Computed values

formula, space group, case, method, remark, result, experiment
monoclinic CrCuSrS3, P2_1/m, evaluated at temperature T = 300 K, r2SCAN meta-GGA, -, lattice thermal conductivity 3.0 W/(m K); isotopically pure lattice thermal conductivity 3.0 W/(m K); lattice thermal conductivity in 100 nm grains 2.0 W/(m K); lattice thermal diffusivity 1.5 mm²/s; isochoric heat capacity 1.98 MJ/(m³ K); heat capacity weighted anharmonic linewidth percent of frequency 2.5, -
orthorhombic CoMgCuO4, Imma, evaluated at temperature T = 600 K, r²SCAN+U, -, lattice thermal conductivity 17 W/(m K); isotopically pure lattice thermal conductivity 17 W/(m K); lattice thermal conductivity in 100 nm grains 9.9 W/(m K); lattice thermal diffusivity 4.4 mm²/s; isochoric heat capacity 3.86 MJ/(m³ K); heat capacity weighted anharmonic linewidth percent of frequency 1.4, -
orthorhombic CoTeO3, Pnma, evaluated at temperature T = 600 K, r²SCAN+U, -, lattice thermal conductivity 1.9 W/(m K); isotopically pure lattice thermal conductivity 1.9 W/(m K); lattice thermal conductivity in 100 nm grains 1.7 W/(m K); lattice thermal diffusivity 0.60 mm²/s; isochoric heat capacity 3.20 MJ/(m³ K); heat capacity weighted anharmonic linewidth percent of frequency 6.5, -
rhombohedral ThAc3Cs3Se8, R-3m, evaluated at temperature T = 300 K, r²SCAN+rVV10, -, lattice thermal conductivity (a) 1.4 W/(m K); lattice thermal conductivity (b) 1.4 W/(m K); lattice thermal conductivity (c) 0.85 W/(m K), -
cubic RuFeTiGe, F-43m, evaluated at temperature T = 300 K, r2SCAN meta-GGA, -, lattice thermal conductivity 24 W/(m K); isotopically pure lattice thermal conductivity 28 W/(m K); lattice thermal conductivity in 100 nm grains 16 W/(m K); lattice thermal diffusivity 8.1 mm²/s; isochoric heat capacity 2.90 MJ/(m³ K); heat capacity weighted anharmonic linewidth percent of frequency 0.25, -
tetragonal NbCu2AgSe4, P-42m, evaluated at temperature T = 300 K, r²SCAN+rVV10, -, lattice thermal conductivity 4.0 W/(m K); isotopically pure lattice thermal conductivity 4.1 W/(m K); lattice thermal conductivity in 100 nm grains 2.0 W/(m K); lattice thermal diffusivity 2.5 mm²/s; isochoric heat capacity 1.63 MJ/(m³ K); heat capacity weighted anharmonic linewidth percent of frequency 2.0, -
triclinic Ta2InBiO8, P-1, evaluated at temperature T = 600 K, r2SCAN meta-GGA, -, lattice thermal conductivity (a) 1.6 W/(m K); lattice thermal conductivity (b) 1.5 W/(m K); lattice thermal conductivity (c) 1.5 W/(m K), -
rhombohedral Ba7GeB6O18, R-3, evaluated at temperature T = 600 K, r2SCAN meta-GGA, -, lattice thermal conductivity 0.86 W/(m K); isotopically pure lattice thermal conductivity 0.86 W/(m K); lattice thermal conductivity in 100 nm grains 0.81 W/(m K); lattice thermal diffusivity 0.34 mm²/s; isochoric heat capacity 2.49 MJ/(m³ K); heat capacity weighted anharmonic linewidth percent of frequency 6.6, -
orthorhombic CrPrO3, Pnma, evaluated at temperature T = 600 K, r²SCAN+U, -, lattice thermal conductivity 3.9 W/(m K); isotopically pure lattice thermal conductivity 3.9 W/(m K); lattice thermal conductivity in 100 nm grains 2.8 W/(m K); lattice thermal diffusivity 1.2 mm²/s; isochoric heat capacity 3.30 MJ/(m³ K); heat capacity weighted anharmonic linewidth percent of frequency 3.8, -
triclinic La2B4O9, P-1, evaluated at temperature T = 600 K, r2SCAN meta-GGA, -, lattice thermal conductivity (a) 3.6 W/(m K); lattice thermal conductivity (b) 2.8 W/(m K); lattice thermal conductivity (c) 3.0 W/(m K), -
orthorhombic LaFeO3, Pnma, at 600 K, r²SCAN+U, -, lattice thermal conductivity (a) 2.5 W/(m K); lattice thermal conductivity (b) 2.6 W/(m K); lattice thermal conductivity (c) 3.0 W/(m K), -
alpha-NbO2, I4_1/a, evaluated at temperature T = 300 K, r2SCAN meta-GGA, -, lattice thermal conductivity 6.2 W/(m K); isotopically pure lattice thermal conductivity 6.2 W/(m K); lattice thermal conductivity in 100 nm grains 4.6 W/(m K); lattice thermal diffusivity 2.3 mm²/s; isochoric heat capacity 2.71 MJ/(m³ K); heat capacity weighted anharmonic linewidth percent of frequency 2.4, "NbO2 (I41/a): thermal conductivity 2.9 W/(m K) (film, 52 nm, along c, 295 K, time-domain thermoreflectance)"
SrGeO3, P212121, at 300 K, r2SCAN meta-GGA, -, lattice thermal conductivity (a) 2.1 W/(m K); lattice thermal conductivity (b) 2.0 W/(m K); lattice thermal conductivity (c) 1.4 W/(m K), -
C40 TiSi2, P6_222, evaluated at temperature T = 600 K, r2SCAN meta-GGA, "metallic, and in good metals electrons carry most of the heat; by r2SCAN, their part is 54 W/(m K) at 300 K; the lattice part leaves out scattering by electrons, so may be too high", lattice thermal conductivity 9.8 W/(m K); isotopically pure lattice thermal conductivity 10 W/(m K); lattice thermal conductivity in 100 nm grains 7.5 W/(m K); lattice thermal diffusivity 3.4 mm²/s; isochoric heat capacity 2.85 MJ/(m³ K); heat capacity weighted anharmonic linewidth percent of frequency 0.86, -
monoclinic ZnAg2SiS4, Pc, evaluated at temperature T = 300 K, r2SCAN meta-GGA, -, lattice thermal conductivity 0.59 W/(m K); isotopically pure lattice thermal conductivity 0.60 W/(m K); lattice thermal conductivity in 100 nm grains 0.48 W/(m K); lattice thermal diffusivity 0.33 mm²/s; isochoric heat capacity 1.77 MJ/(m³ K); heat capacity weighted anharmonic linewidth percent of frequency 4.2, -
orthorhombic Ni3B2O6, Pnnm, evaluated at temperature T = 300 K, r²SCAN+U, -, lattice thermal conductivity 12 W/(m K); isotopically pure lattice thermal conductivity 12 W/(m K); lattice thermal conductivity in 100 nm grains 7.1 W/(m K); lattice thermal diffusivity 4.1 mm²/s; isochoric heat capacity 2.95 MJ/(m³ K); heat capacity weighted anharmonic linewidth percent of frequency 1.3, -